First-principles data

HfO2 (#11) / PET-MAD, harmonic, at constant volume, on a structure that the potential relaxed and DFT didn't / harmonic vibrational heat capacity at T = 298 K using a machine-learning force field (MLFF): 55.8 J/(mol K) [expt.: HfO2 (P21/c): heat capacity 60.3 J/(mol K) (298.15 K, evaluated compilation)]
Sr2Au3InSn4 (#115) / r²SCAN / distance to the convex hull: 12 meV/atom / cohesive energy: 3.48 eV per atom / total DOS at the Fermi energy: 0.23 per eV per atom / band-structure Sommerfeld coefficient γ_band: 5.5 mJ/(mol K²) / ρ: 8.73 g cm⁻³ / formation energy per atom including spin-orbit coupling: -0.556 eV per atom
Co3CuAl4 (#156) / PBEsol+DMFT / Sommerfeld coefficient γ: 46.752 mJ/(mol K²)
Ti2NbAl2 (#11) / PET-OMat, harmonic, at constant volume, on a structure that the potential relaxed and DFT didn't / harmonic vibrational heat capacity at T = 298 K using a machine-learning force field (MLFF): 112.5 J/(mol K)